r²SCAN+U gives MoBaNaF6 (P312, No. 149) a magnetisation of 0.22 T.

a hybrid's calculation of manganese's light (HSE06 ΔSCF on r²SCAN+U's structure, scaled to measurement) predicts that InZnMgLiO4 (I-4m2, No. 119) has an energy of Mn²⁺'s emission of 1.84 eV.